First-principles data

HSE predicts that ZrHfTa3Co (I4/mmm) has a calculated Eg of 0.00 eV.
GW (G0W0@r2SCAN) gives SrPbAlTaO6 (No. 216) a calculated Eg of 4.66 eV.
HSE predicts that BaPrMn2O5 (No. 123) (remark: 4f levels left out) has a calculated Eg of 0.00 eV.
AM05 predicts that ordered MgTe0.25Se0.75 (No. 221) has a calculated Eg of 1.27 eV.
HSE gives InGa2AlP4 (No. 111) a calculated Eg of 2.25 eV.
MS1 gives PuSi2 (No. 65) a calculated Eg of 0.00 eV.
r²SCAN predicts that K2BaZn3F12 (R-3m) has a calculated Eg of 0.00 eV.
r2SCAN+D3(BJ) gives KGaSnS4 (No. 82) a calculated Eg of 2.96 eV. Experimentally, KGaSnS4 (cubic, Pa-3) has a band gap of 2.1 eV.
HSE predicts that the (100) surface of ZrGaSe (P4/nmm) (5.5 Å film) has a calculated Eg of 0.00 eV.
DD-RSH-CAM predicts that Ag2GaBSSe3 (P1) (+1% biaxial strain in the (001) plane) has a calculated Eg of 2.48 eV.
HSE predicts that ordered Mg0.5Zn0.5Se (No. 160) (-3% biaxial strain in the (0001) plane) has a calculated Eg of 2.81 eV.
HSE gives Yb2(CN2)3 (No. 167) a calculated Eg of 3.31 eV.
HSE predicts that Fr4ICl3 (Cmmm) has a calculated Eg of 4.77 eV.
HSE predicts that Rb3AcBi2O6 (P-3m1) has a calculated Eg of 4.01 eV.
r²SCAN predicts that YFe3Ge2 (No. 12) has a calculated Eg of 0.00 eV.
HSE predicts that Tl3Mg2US6 (No. 12) has a calculated Eg of 2.13 eV.
PBEsol+SOC predicts that the (110) surface of zinc-blende AlAs (F-43m) (12.1 Å film) has a calculated Eg of 0.94 eV. In experiments on bulk AlAs (zinc blende, F-43m), the band gap is 2.15 eV (300 K, indirect).
r²SCAN gives La2Pt3Ge4Si (No. 115) a calculated Eg of 0.00 eV.
HSE predicts that LaCeGeI2 (No. 156) has a calculated Eg of 0.66 eV.
BLYP gives defect chalcopyrite HgIn2Te4 (No. 82) a calculated Eg of 0.40 eV. As measured, it has a band gap of 0.86 eV.
r²SCAN predicts that Sc6Ni2Pd (No. 71) has a calculated Eg of 0.00 eV.
HSE gives Cs2NbOCl5 (No. 107) a calculated Eg of 3.49 eV.
GW (G0W0@r2SCAN) predicts that CaPO3F·2H2O (No. 2) has a calculated Eg of 9.06 eV.
N12-SX gives Sc2FeRuIn2 (No. 38) (+2.4% uniaxial strain along [100]) (remark: doubtful: the k-points may have missed a band edge, or a crossing of bands) a calculated Eg of 0.78 eV.
HSE12 gives Ta2MoO8 (No. 35) a calculated Eg of 2.84 eV.
r2SCAN+rVV10 gives AcF2I (P-3m1) (-2.4% uniaxial strain along [1-100]) a calculated Eg of 4.70 eV.
HSE predicts that NaCuCl3 (No. 2) has a calculated Eg of 2.93 eV.
HSE gives InBP2 (No. 26) a calculated Eg of 0.66 eV.
HSE predicts that K2CdF4 (Pbam) has a calculated Eg of 6.21 eV.
GGA-PBEsol predicts that CsCl-type TiRu (+4.5% shear strain between [110] and [001]) has a calculated Eg of 0.00 eV. Experiment gives unstrained TiRu (B2, Pm-3m) a band gap of 0 eV (a metal, no gap).
HSE gives NaLiCuBr3 (No. 11) a calculated Eg of 3.35 eV.
HSE predicts that LaGaSe3 (No. 12) has a calculated Eg of 1.93 eV.